Simulation summary

ScZn3GaO6 (R3m) by PBE0 → computed smallest direct gap 4.100 eV
SrPdSn (P21/c) by r2SCAN → reflectance (450 nm) 44 %, reflectance (550 nm) 54 %, reflectance (633 nm) 58 %, reflectance (650 nm) 57 %
fluorite thoria, pressurized to 12 GPa by HSE06 → computed band gap 6.2 eV [expt.: ThO2 (fluorite (cubic), Fm-3m) at ambient pressure: band gap 5.4 eV (single crystal, spectroscopic ellipsometry)]
potassium mercury indium fluoride (KHgInF₆) (P-31c) by r2SCAN → energy above hull 38 meV/atom, cohesive energy 3.46 eV/atom, density 4.79 g/cm³, formation energy with spin-orbit coupling -2.452 eV/atom
gadolinium manganese chromium oxide (Gd₂MnCrO₆) (P2₁/c) by r2SCAN+U → energy above hull 23 meV/atom, density 7.54 g/cm³
B₅N₃P₂ (Imm2) by r2SCAN+D3(BJ) → computed widest gap near the Fermi level 0.369 eV, computed gap between filled and empty levels 0.369 eV
ClInK₆Te₄ (P6₃mc) by r2SCAN+rVV10 → shear modulus 10.0 GPa, Young's modulus 24.9 GPa, Poisson ratio 0.25, density 3.39 g/cm³, hydrostatic bulk modulus 15.3 GPa, universal anisotropy index 0.50
lanthanum nickel silicide (La₃Ni₂Si₃) (Cmcm) by r2SCAN → elastic constant (C44) 47.6 GPa, elastic constant (C55) 39.7 GPa, elastic constant (C66) 29.3 GPa